First-principles data

| Formula | Space group | Case | Method | Result | measured |
|---|---|---|---|---|---|
| BrH4InNa2O4 | P4/nmm | - | evGW0@PBEsol | computed smallest direct gap 6.148 eV | - |
| GaInSeTe | P6_3mc | sheet, 2 layers | HISS+SOC | computed smallest direct gap 2.022 eV | - |
| wurtz-stannite Cu2MgS4Si | - | +0.5% biaxial strain in the (001) plane | HSE06 | computed smallest direct gap 3.073 eV | unstrained Cu2MgS4Si (orthorhombic, Pmn21): band gap = 3.2 eV |
| α-BaZrP2O8 | C2/m | - | r²SCAN0 | computed smallest direct gap 7.383 eV | - |
| BaSrZr2O6 (barium strontium zirconium oxide) | R3m | - | HISS | computed smallest direct gap 5.698 eV; hole mass (harmonic mean over directions) 1.227 m_e | - |
| Be2STe | I-42d | +1.2% biaxial strain in the (001) plane | DD-RSH-CAM | computed smallest direct gap 3.187 eV | - |
| Ge3Se2Sn2Te3 | Imm2 | - | r²SCANh | computed smallest direct gap 0.466 eV | - |
| beta-trigermanium tetranitride | P6_3/m | +2.4% shear strain between [1-100] and [11-20] | CAM-B3LYP | computed smallest direct gap 6.955 eV | - |
| CaMgSTe | Amm2 | on the lattice of MgCdSTe | HSE06 | computed smallest direct gap 1.956 eV | - |
| hexagonal molybdenum(IV) telluride | - | at 2 GPa | HSE03 | computed smallest direct gap 1.314 eV | MoTe2 (P63/mmc) at ambient pressure: smallest direct gap = 1.03 eV (room-temperature photoluminescence) |
| CdHgS3SeZn2 | Amm2 | +2.25% biaxial strain in the (100) plane | ωB97X | computed smallest direct gap 5.781 eV; energy relative to the unstrained cell 7.634 meV/atom; mean in-plane stress, positive in tension 2.666 GPa | - |
| Hg2Mg2S3Se | R3m | -2% biaxial strain in the (11-20) plane | HSE06 | computed smallest direct gap 1.091 eV; energy relative to the unstrained cell 5.454 meV/atom; mean in-plane stress, positive in tension -1.726 GPa | - |
| ScAsO3 | R3m | - | r2SCAN | computed smallest direct gap 4.877 eV | - |
| CdPbF6 (cadmium lead fluoride) | R-3 | +3% biaxial strain in the (0001) plane | DD-RSH-CAM | computed smallest direct gap 7.582 eV | - |
| Mg3Hg5S8 (magnesium mercury sulfide) | R3m | at 3 GPa | r2SCAN | computed smallest direct gap 0.742 eV | - |
| arsenious sulfide | P-1 | +1.5% uniaxial strain along [010] | HSE06+D3 | computed smallest direct gap 3.105 eV; energy relative to the unstrained cell 0.367 meV/atom; uniaxial stress, positive in tension 0.277 GPa | unstrained As2S3 (phase not stated): smallest direct gap = 2.8 eV (single crystal, absorption) |
| Ca2Ta2O7 | Fd-3m | - | WC | computed smallest direct gap 2.382 eV | - |
| C10H10Fe | P2_1/c | at 4 GPa | GW (G0W0 from HSE06) | computed smallest direct gap 5.371 eV | - |
| trisilver phosphate | I-42m | - | HSE06 | computed smallest direct gap 2.361 eV | - |
| BaLaNO | R3m | (11-20) facet, 5.7 Å film | PBEsol | computed smallest direct gap 0.756 eV | - |
| AsAu2S4Sb | P1 | -3% biaxial strain in the (010) plane, other dimensions held | PBEsol+D3(BJ) | computed smallest direct gap 1.360 eV | - |
| ClIMg4N2 | R-3m | - | HSE06 | computed smallest direct gap 1.362 eV | - |
| GaAlN2 (gallium aluminum nitride) | P3m1 | - | rSCAN | computed smallest direct gap 3.421 eV | - |
| Ga3In5SSe7 | P3m1 | +2.4% biaxial strain in the (0001) plane | HSE06+D3 | computed smallest direct gap 0.892 eV; energy relative to the unstrained cell 8.546 meV/atom; mean in-plane stress, positive in tension 2.134 GPa | - |